Calculated properties

| crystal | space group | case | theory | remark | highest zone-center phonon frequency [cm-1] | lab value |
|---|---|---|---|---|---|---|
| CaTiCl6 | R-3, no. 148 | - | LDA | without LO-TO splitting | 340 | - |
| TaP | I41md, no. 109 | - | HISS | without LO-TO splitting | 427 | highest zone-centre phonon 410.9 cm⁻¹ (non-centrosymmetric body-centred tetragonal (NbAs type), single crystal, 300 K, polarized micro-Raman) |
| PN2Cl5 | P1, no. 1 | - | rVV10 | without LO-TO splitting | 2312 | - |
| HfRuCoZn | F-43m, no. 216 | - | HSE06 | without LO-TO splitting | 202 | - |
| In5GaAs3PSb2 | P1, no. 1 | +2.4% biaxial strain in the (010) plane | PBEsol | without LO-TO splitting | 292 | - |
| InGa4P2As3 | R3m | - | r²SCAN | without LO-TO splitting | 374 | - |
| Sn2Cd3SSe4 | Imm2 | - | PBEsol | without LO-TO splitting | 292 | - |
| downeyite (SeO2) | - | +0.75% shear strain between [110] and [001] | SevenNet-0+D3(BJ) (machine-learned potential) | without LO-TO splitting | 858 | - |
| YSiO2N | Cmcm, no. 63 | - | r²SCAN | has imaginary modes; without LO-TO splitting | 1057 | - |
| tetragonal scheelite BiVO4 | I41/a | +3% biaxial strain in the (110) plane, other dimensions held | PBEsol | without LO-TO splitting | 819 | unstrained BiVO4 (monoclinic, C2/c): highest zone-centre phonon 825 cm⁻¹ (powder, Raman spectroscopy) |
| BaPb2V6O18 | C2, no. 5 | - | PBEsol | without LO-TO splitting | 965 | - |
| ordered Mg0.25Zn0.75Te | P-43m, no. 215 | +3% biaxial strain in the (110) plane, other dimensions held | r²SCAN | without LO-TO splitting | 246 | - |
| La2ZnSe4 | Fd-3m | - | r2SCAN+rVV10 | without LO-TO splitting | 208 | - |
| WRu3Al2 | P4/mmm, no. 123 | +1% biaxial strain in the (100) plane | HSE06 | without LO-TO splitting | 380 | - |
| Hf2Mo3Pt | R-3m, no. 166 | on the lattice of Hf2Ta3Pt | PET-OMAD-S (machine-learned potential) | without LO-TO splitting | 241 | - |
| ordered MoAs0.4P0.6 | P-6m2, no. 187 | - | PET-OMat-S (machine-learned potential) | without LO-TO splitting | 428 | - |
| CoCuPd8 | Cmmm, no. 65 | at 3 GPa | EAM (force field) | without LO-TO splitting | 241 | - |
| InNbO4 | P2/c, no. 13 | - | PBEsol | without LO-TO splitting | 789 | highest zone-centre phonon 817 cm⁻¹ (powder, Raman spectroscopy) |
| Ta4MnCo | I422, no. 97 | - | HSE06 | without LO-TO splitting | 360 | - |
| Cs2Pt | P63/mmc | - | r²SCAN | without LO-TO splitting | 81 | - |
| wurtzite-stannite Cu2CdSiSe4 | - | +6.75% shear strain between [100] and [001] | PBEsol | without LO-TO splitting | 408 | - |
| Ni2AuAg3 | P4/mmm, no. 123 | - | PBEsol | without LO-TO splitting | 233 | - |
| Hf2MoPt | Fm-3m, no. 225 | - | PBEsol | without LO-TO splitting | 197 | - |
| Ba3Hf2PbO9 | P-3m1, no. 164 | - | r²SCAN | without LO-TO splitting | 786 | - |